Computed values

Ga2AlN2P in P3m1, -2% (11-20) biaxial strain / DFT (PBEsol) / average volume per atom 13.4 Å³/atom
Bi2Ge3Se6 in R3m, electrons as charge carriers / r2SCAN + spin-orbit coupling (remark: The undoped crystal's own electrons and holes change the coefficient by 10 μV/K or more up to 10²¹ per cm³ at 300 K, up to 10²¹ at 600 K and up to 10²¹ at 900 K, and the second set's often at heavier doping and lower temperature too. Those values hang on the overlap, and on giving electrons and holes the same relaxation time. r2SCAN can close a real gap. HSE06 gives these bands no gap) / Seebeck coefficient S at T = 300 K and doping concentration 1e+18 cm⁻³ -2 μV/K / Seebeck coefficient S at T = 300 K and doping concentration 1e+19 cm⁻³ -2 μV/K / Seebeck coefficient S at T = 300 K and doping concentration 1e+20 cm⁻³ -1 μV/K
Sc5CoPd4 in P4/mmm / r2SCAN meta-GGA / unscreened plasma energy of the conduction electrons 5.45 eV / minimum Drude plasma frequency over polarization directions 4.36 eV / lowest plasmon energy ħω_pl 11.02 eV / negative of the ratio of the real to the imaginary part of the permittivity at 633 nm 0.41 / solar energy absorption of an opaque layer 40 % / light transmittance τ_v of a 10 nm layer 50 %
Zr5Ga2Sb2 in Cmce / r2SCAN meta-GGA / real part of the dielectric function at 633 nm 3.4 / Im(ε) at 633 nm 16
Ba2Ti3Se8 in C2/m / r2SCAN+rVV10 / E_above_hull 106 meV/atom / atomisation energy per atom 4.70 eV/atom / density ρ 4.79 g cm⁻³
Rb2PbTh2Te6 in C2/m / r2SCAN+rVV10 / Rb a-axis RMS displacement at 298 K 0.169 Å / rms vibrational amplitude of Rb in the b direction at 298 K 0.176 Å / root mean square atomic displacement (Rb, ∥ c, 298 K) 0.142 Å / Pb a-axis RMS displacement at 298 K 0.140 Å / rms vibrational amplitude of Pb in the b direction at 298 K 0.134 Å / root mean square atomic displacement (Pb, ∥ c, 298 K) 0.163 Å
beta-Zn2V2O7 in C2/m, [010]–[100] shear strain: +5.4% / HSE06+BSE / binding energy E_b of the lowest-energy direct exciton 1.118 eV / optical gap (lowest bright exciton) 2.939 eV / n_BSE(589 nm) 2.226
CoPdNi4 in C2/m, -3% uniaxial strain along [100] / EAM (force field) / average volume per atom 11.6 Å³/atom
In2TiF6 in P-3m1, under uniaxial strain of +2.4% in the [1-100] direction / DFT (PBEsol) / computed energy gap 2.47 eV
HgCdO2 in C2/m, electrons / HSE06 + spin-orbit coupling / Seebeck coefficient S at T = 900 K and doping concentration 1e+18 cm⁻³ -517 μV/K / Seebeck coefficient S at T = 900 K and doping concentration 1e+19 cm⁻³ -321 μV/K / Seebeck coefficient S at T = 900 K and doping concentration 1e+20 cm⁻³ -142 μV/K
Rb2ZrBr4Cl2 in I4/mmm / r2SCAN+rVV10 / CBM effective mass 1.70 m₀
MgCu2GeTeSe3 in Cm / DFT (PBEsol) / Voigt–Reuss–Hill shear modulus 21.78 GPa / VRH-averaged elastic modulus E 58.32 GPa / highest Γ-point phonon frequency of the simulation cell 279.7 cm-1 / mixing energy relative to MgCu2GeSe4 and MgCu2GeTe4 in the I-42m structure 8.939 meV/atom / Poisson's ratio (Voigt–Reuss–Hill average) 0.339 / polycrystalline longitudinal elastic wave velocity v_l 4.152 km/s
AgAl5Te2Se6 in C2 / r2SCAN+rVV10 / shear modulus G 22 GPa / elastic modulus 55 GPa
AgGaTe2 in I-42d / r2SCAN meta-GGA / computed direct band gap 0.716 eV [measured: band gap 1.32 eV (chalcopyrite, 300 K)]
ZrTa2Ga in Cmcm / r2SCAN meta-GGA / reflectivity for light of wavelength 450 nm 46 % / reflectivity for light of wavelength 550 nm 51 % / reflectivity for light of wavelength 633 nm 52 % / reflectivity for light of wavelength 650 nm 53 %
Ti2Bi5O12 in C2/m / r2SCAN meta-GGA / formation energy -1.87 eV/atom
SrNi3Ge2 in P6_3/mmc / r2SCAN meta-GGA / average net Bader charge per Sr atom 1.37 e / average net Bader charge per Ni atom -0.22 e / average net Bader charge per Ge atom -0.35 e
CoSnNi6 in P4/mmm / MACE-MPA-0 (machine-learned potential) / formation energy -0.06 eV/atom
ordered Cd0.5Zn0.5Te in Cm, p-type conduction / HSE06 + spin-orbit coupling / Seebeck coefficient S at T = 300 K and doping concentration 1e+18 cm⁻³ 404 μV/K / Seebeck coefficient S at T = 300 K and doping concentration 1e+19 cm⁻³ 226 μV/K / Seebeck coefficient S at T = 300 K and doping concentration 1e+20 cm⁻³ 109 μV/K / Seebeck coefficient S at T = 300 K and doping concentration 1e+21 cm⁻³ 28 μV/K
Sc5Rh4Ag in P4/mmm / r2SCAN meta-GGA / d_NN(Sc–Rh) 2.77 Å / d_NN(Sc–Ag) 2.98 Å
CeSiO4 in I41/amd / r2SCAN+rVV10 / formation energy -3.39 eV/atom [measured: formation enthalpy -1972 kJ/mol, or -3.406 eV/atom (powder, 298 K, oxide melt solution calorimetry)]
hexagonal Na3Bi in P6_3/mmc / HSE06 + spin-orbit coupling / n_i(300 K) 1.6e+18 cm⁻³ / n_i(600 K) 5.9e+18 cm⁻³ / n_i(900 K) 1.4e+19 cm⁻³
BaNiTeO6 in P312 / r2SCAN+U / Ni NQCC (absolute value) 6.84 MHz / highest pure quadrupole resonance frequency of nickel 3.42 MHz / principal component of the electric field gradient at the tellurium site 3.72 ×10²¹ V/m² / asymmetry parameter of the electric field gradient at Te 0.00 / principal component of the electric field gradient at the oxygen site -12.0 ×10²¹ V/m² / asymmetry parameter of the electric field gradient at O 0.71
ZrTi2C3 in P-3m1 / r2SCAN meta-GGA (remark: metallic, and in good metals electrons carry most of the heat) / Pugh's ductility index (B/G) 1.38 / longitudinal sound velocity 9.35 km/s / sound velocity v_T (shear mode) 5.67 km/s / average acoustic velocity 6.27 km/s / T_D 836 K / minimum lattice thermal conductivity 2.3 W m⁻¹ K⁻¹
PmGdV2O8 in I-4m2 / r2SCAN shifted to the HSE06 gap / n_⊥c (λ = 589 nm) 2.02 / refractive index for 589 nm light polarised parallel to the c-axis 2.20
Ti2PdIn in P21/m / r2SCAN meta-GGA / elastic stiffness constant C46 -4.1 GPa
NbAgZn2 in P4/mmm / r2SCAN meta-GGA / position of the reflectivity dip 440 nm / dip reflectivity R_dip 45 %
Ba3AgUS6 in R-3c / HSE06 hybrid DFT / computed minimum direct band gap 2.37 eV
Dy2VO5 in P2_1/c / r2SCAN+U / 5d-projected electron count per Dy site in the occupied bands 1.2 / occupied Dy 5d band center relative to the valence band maximum -4.47 eV / 3d-projected electron count per V site in the occupied bands 3.0 / occupied V 3d band center relative to the valence band maximum -3.98 eV / 2p-projected electron count per O site in the occupied bands 4.9 / occupied O 2p band center relative to the valence band maximum -3.95 eV
TaPtAl in F-43m / DFT (PBEsol) / C44 101.1 GPa / Poisson's ratio (Voigt–Reuss–Hill average) 0.305 / polycrystalline longitudinal elastic wave velocity v_l 4.939 km/s / shear sound speed (polycrystalline) 2.614 km/s / θ_D^el 331.4 K
CaLaN in P4/nmm / r2SCAN+rVV10 / average volume per atom 24.6 Å³/atom
Tb2Ni3B6 in Cmmm / r2SCAN meta-GGA / total magnetic moment without the 4f contribution 0.57 μB per formula unit / non-4f contribution to the magnetisation 0.057 T / P(E_F) in % without 4f magnetic moments 18